| Crystal | Symmetry | System | Functional | Result | experiment |
|---|---|---|---|---|---|
| Cd3ZnSTe3 | #156 | - | HSE06 | computed smallest direct gap 0.885 eV; hole mass (harmonic mean over directions) 0.269 m_e | - |
| Zn4O3S | #121 | -0.8% uniaxial strain along [110] | GLLB-SC | computed smallest direct gap 2.188 eV | - |
| Al2SSeTe | Cm | on the lattice of Ga2SSeTe | HSE06 | computed smallest direct gap 2.207 eV; shear modulus (Hill average) 19.03 GPa; Young's modulus (Hill average) 46.53 GPa; Poisson's ratio (Hill average) 0.223; longitudinal speed of sound in a polycrystal 3.840 km/s; transverse speed of sound in a polycrystal 2.294 km/s | - |
| Na2SiMoN4 | I-4 | - | HSE06 | computed smallest direct gap 3.722 eV; shear modulus (Hill average) 50.98 GPa; Young's modulus (Hill average) 127.3 GPa; elastic constant C11 160.2 GPa; elastic constant C12 28.68 GPa; elastic constant C13 65.20 GPa | - |
| PbZrMg2O6 | #146 | +3% biaxial strain in the (0001) plane, other dimensions held | HSE06 | computed smallest direct gap 3.797 eV; hole mass (harmonic mean over directions) 2.246 m_e; energy relative to the unstrained cell 23.84 meV/atom; mean in-plane stress, positive in tension 10.64 GPa | - |
| ordered Ga0.2Al0.8N | #87 | - | DD-r2SCANH | computed smallest direct gap 5.908 eV | - |
| AlBNP | #26 | +3% biaxial strain in the (100) plane, other dimensions held | evGW0@r2SCAN | computed smallest direct gap 2.056 eV | - |
| matlockite-type BaFBr | P4/nmm | - | HSE06 | computed smallest direct gap 6.098 eV | optical gap = 7.6 eV (excitation spectrum threshold) |